DFT results

CdNa<sub>2</sub>O<sub>2</sub> (space group No. 139) was studied in DFT-r2SCAN, where its formation energy equals -1.29 eV/atom. A sheet of MoSeTe (space group P63mc) (1 layer) was studied in DFT-r2SCAN (remark: doubtful), where its surface electron affinity equals 4.19 eV. Within DFT-r2SCAN, Pb<sub>2</sub>Pt (space group No. 205) is found to have a bulk modulus of 79 GPa. CaSr<sub>2</sub>TeO<sub>6</sub> (space group No. 87) was studied in DFT-r2SCAN, where its density equals 5.24 g/cm³, its energy above competing phases equals 12 meV/atom and its cohesive energy equals 5.10 eV/atom. Within r²SCAN+rVV10, InRh<sub>2</sub>Lu (space group No. 225) is found to have a share of sunlight that a flat surface absorbs of 44 %, a plasmonic quality −ε1/ε2 at 633 nm of 0.46, a reflectance at 633 nm of 56 %, a transmittance of daylight through a film 10 nm thick of 38 %, a contrast of the reflectance between polarisations at 633 nm of 0 points and a mean ε2 of the transitions between bands from 800 to 2500 nm of 39.6. Within DFT-r2SCAN, Pd(BF4)F (space group P4/n) is found to have a theoretical least direct gap of 1.53 eV. lithium carbonate (Li<sub>2</sub>CO<sub>3</sub>) (space group No. 8) was studied in r²SCAN+rVV10, where its formation energy equals -2.04 eV/atom. As measured, Li2CO3 (C2/c) has a formation enthalpy of -2.1003 eV/atom (298 K). AgAl3S5 (space group P1) was studied in DFT-HSE06, where its theoretical least direct gap equals 4.00 eV. PtBi2 (space group C2/m) was studied in r²SCAN+rVV10, where its volume equals 25.5 Å³/atom. When PtBi2 (Pa-3) is measured, the volume is 25.09 Å³/atom (diffraction). Within PBEsol, harmonic, PaAs2 (space group P4/nmm) is found to have a lowest optical phonon at Γ (negative if imaginary) by PBEsol of 68 cm⁻¹, a highest phonon at Γ without the LO shift by PBEsol of 201 cm⁻¹, a lowest phonon among the waves that double the cell (negative if imaginary) by PBEsol of 44 cm⁻¹, a most imaginary phonon (negative, or 0 if there is none) by PBEsol of 0 cm⁻¹, a top of the phonon spectrum by PBEsol of 204 cm⁻¹ and a mean phonon frequency by PBEsol of 140 cm⁻¹. NaMnTiF6 (space group P321) was studied in DFT-r2SCAN, where its volume equals 12.9 Å³/atom. Mn<sub>3</sub>K<sub>2</sub>Br<sub>2</sub>Cl<sub>6</sub> (space group No. 166) was studied in r²SCAN+U+rVV10, where its theoretical band gap equals 4.07 eV. TlOs<sub>2</sub>O<sub>8</sub>P (space group No. 5) was studied in DFT-r2SCAN, where its lead of parallel spins over the best other order equals -132.9 meV per magnetic atom. Within DFT-r2SCAN, GdOsIr (space group Imma) is found to have a density of 16.49 g/cm³, an energy above competing phases of 7 meV/atom, a cohesive energy of 6.95 eV/atom and a states at Fermi level of 0.72 per eV per atom. Bi<sub>2</sub>CuZr<sub>6</sub> (space group No. 189) was studied in DFT-PBEsol, where its resistivity at 300 K of a square wire 8 nm wide equals 37.1 μΩ cm. marcasite-type OsAs<sub>2</sub> was studied in DFT-r2SCAN, where its density equals 11.02 g/cm³, its mean distance to the nearest neighbour equals 2.456 Å, its lattice constant a equals 5.423 Å, its lattice constant b equals 6.210 Å, its lattice constant c equals 3.042 Å and its mean distance from the Os site to its 6 nearest neighbours equals 2.477 Å. As measured, it has a density of 11.2 g/cm³ (omeiite, 298 K, calculated from cell of natural mineral, about 14% Ru on Os site, X-ray cell) and a = 5.412, b = 6.19, c = 3.013 Å (diffraction, on the paper's own axes). V<sub>2</sub>Al<sub>4</sub>O<sub>11</sub> (space group No. 150) was studied in r²SCAN+rVV10, where its volume equals 10.8 Å³/atom. Within GFN1-xTB (tight binding), beta-Sn (space group I41/amd) (-2.4% biaxial strain in the (001) plane, other dimensions held) is found to have an energy relative to the unstrained cell of 22.90 meV/atom and a mean in-plane stress, positive in tension of -7.488 GPa. WPb<sub>4</sub>BaO<sub>8</sub> (space group No. 118) was studied in DFT-r2SCAN, where its density equals 7.58 g/cm³, its energy above competing phases equals 47 meV/atom and its cohesive energy equals 5.04 eV/atom. Within DFT-PBEsol, L12 ScGa3 (space group Pm-3m) (-0.75% biaxial strain in the (111) plane) is found to have a volume of 16.5 Å³/atom. In experiments on unstrained ScGa3 (Pm-3m), the volume is 17.17 Å³/atom (diffraction). Within HSE06+D3, Al<sub>2</sub>MgSe<sub>4</sub> (space group No. 166) is found to have a magnetic moment of 0.00 μB/atom. Ni<sub>2</sub>ZrCe (space group No. 59) was studied in DFT-r2SCAN (remark: the magnetic order is undecided), where its largest atomic moment equals 0.56 μB, its magnetisation equals 0.11 T, its size of the spin polarisation at Fermi level equals 26 % and its lead of parallel spins over the best other order equals 0.0 meV per magnetic atom. Within DFT-r2SCAN, Rh<sub>2</sub>ThEuH<sub>6</sub> (space group No. 225) is found to have a volume of 10.5 Å³/atom. face-centered cubic aluminum was studied in DFT-r2SCAN, where its electron-phonon coupling constant λ equals 0.375 and its electrons' mean free path at 300 K equals 27.10 nm. Experiment gives it an electron–phonon coupling constant of 0.4. TcNbCrO<sub>6</sub> (space group No. 102) was studied in r²SCAN+U, where its magnetic moment equals 0.00 μB/atom. Ga<sub>3</sub>Pd<sub>2</sub>La (space group No. 191) was studied in DFT-r2SCAN, where its magnetic moment equals 0.00 μB/atom. PdPtGeSi(100) (space group No. 31) (3.6 Å film) was studied in PBE+SOC, where its work function equals 4.76 eV. gray antimony (Sb) (+1% biaxial strain in the (0001) plane) was studied in DFT-PBEsol, where its Drude plasma energy (along c) equals 2.025 eV, its resistivity times mean free path, ρλ (along c) equals 92.42 10⁻¹⁶ Ω m², its energy relative to the unstrained cell equals 1.833 meV/atom and its mean in-plane stress, positive in tension equals 0.961 GPa. magnesium oxide (MgO) (space group No. 225) (+1.6% uniaxial strain along [001], other dimensions held) was studied in LAK, where its hole mass (harmonic mean over directions) equals 0.913 m_e, its energy relative to the unstrained cell equals 1.955 meV/atom and its uniaxial stress, positive in tension equals 4.554 GPa. Ba2LaMoO6 (space group C2/m) was studied in r²SCAN+U, where its density equals 6.29 g/cm³ and its energy above competing phases equals 15 meV/atom. Within MS2, Ta<sub>3</sub>Sb (space group No. 223) is found to have a formation energy of -0.19 eV/atom. Within DFT-PBE, B3 aluminum arsenide (+1.5% biaxial strain in the (110) plane) is found to have a theoretical band gap of 1.41 eV. Measurements on unstrained AlAs (F-43m) find a band gap of 2.16 eV (298 K).